First-principles data

crystal	space group	case	method	remark	result	experiment
NaCl-type TbP	-	-	DFT-PBE	-	heat of formation -1.6 eV/atom	-
orthorhombic Hf3W2NiSi3	Amm2, orthorhombic	-	DFT-r2SCAN	-	mass per unit volume 12.25 g/cc; formation energy with respect to competing phases 42 meV per atom; atomization energy per atom 6.66 eV/atom; electronic density of states at the Fermi level N(EF) 0.30 per eV per atom	-
tetragonal TiCuAl	I4mm, tetragonal	-	DFT-PBEsol	-	heat of formation -0.3 eV/atom	-
MnRuBr5	P1	-	r2SCAN+U+rVV10	-	heat of formation -0.7 eV/atom	-
monoclinic HfSSe	Cm, monoclinic	free-standing 2D crystal, 2 ML	PBE+D3(BJ)	-	cleaving energy 0.4 J m-2	-
cubic Pd3H4	P-43m, cubic	-	DFT-r2SCAN	-	volume per atom 10 Å³/atom	-
kotulskite (PdTe)	P63/mmc, hexagonal	-	DFT-r2SCAN	-	resistivity ρ at 300 K 28 uOhm cm	resistivity 61.7 μΩ cm (NiAs-type hexagonal, single crystal, 300 K, four-probe resistivity)
monoclinic SrCaPb2S4	P21/m, monoclinic	-	DFT-r2SCAN	-	electron band mass 0.25 m_e	-
CsCrBr2Cl2	C2/c	-	DFT-PBE	-	net magnetic moment μ 0.5 Bohr magnetons per atom	-
Mn5Fe4Co6Si5	I-4	-	DFT-r2SCAN	-	mass per unit volume 7.64 g/cc; formation energy with respect to competing phases 59 meV per atom; atomization energy per atom 4.67 eV/atom; electronic density of states at the Fermi level N(EF) 0.48 per eV per atom	-
tetragonal UTaTe8	P4/mcc, tetragonal	-	DFT-r2SCAN	the magnetic order is undecided	site magnetic moment (max.) 2.27 Bohr magnetons; volume magnetization μ0M 0.00 T; magnitude of the spin polarization at the Fermi level 0.0 %; lowest energy among non-FM spin configurations, referenced to FM -4 meV per magnetic atom	-
cubic Mg4TlAg3	Im-3m, cubic	-	RPBE	-	heat of formation -0.2 eV/atom	-
monoclinic CsZnSb2	P21/c, monoclinic	-	DFT-r2SCAN	-	heat of formation -0.4 eV/atom	-
orthorhombic CsNaCuSb	Pbcm, orthorhombic	-	DFT-r2SCAN	-	heat of formation -0.4 eV/atom	-
Y2O	I41/amd	-	DFT-r2SCAN	-	net magnetic moment μ 0.0 Bohr magnetons per atom	-
Cs2UO4	I4/mmm	-	r2SCAN+rVV10	-	modulus of rigidity 26 GPa; elastic modulus (E) 67 GPa	-
tetragonal LaCuOSe	P4/nmm, tetragonal	-	DFT-r2SCAN	-	mass per unit volume 6.81 g/cc; formation energy with respect to competing phases -41 meV per atom; atomization energy per atom 5.52 eV/atom	-
tetragonal Cs3AgF6	I4/mmm, tetragonal	-	r2SCAN+rVV10	-	mass per unit volume 4.83 g/cc; atomization energy per atom 3.42 eV/atom	-
orthorhombic W3MoO12	Pmm2, orthorhombic	-3% [010] uniaxial strain	DFT-r2SCAN	-	calculated direct band gap 0.651 eV	-
antifluorite Li2Se	Fm-3m	-	DFT-PBEsol	-	volume per atom 18 Å³/atom	volume 18.05 Å³/atom (diffraction)
monoclinic NbCl4	C2/m, monoclinic	-	r2SCAN+D4	-	mass per unit volume 3.11 g/cc; formation energy with respect to competing phases -15 meV per atom	density 3.2 g/cm³ (monoclinic, 298 K)
fcc Ir	-	at p = 2.5 GPa	rev-vdW-DF2	-	volume per atom 14 Å³/atom	Ir (Fm-3m) at ambient pressure: volume 14.15 Å³/atom (diffraction)
HfIr3	Pm-3m	-	DFT-PBEsol	-	resistivity ρ at 300 K 11 uOhm cm	-
trigonal Rb2TiSb2S6	P-3, trigonal	-	r2SCAN+rVV10	-	net magnetic moment μ 0.0 Bohr magnetons per atom	-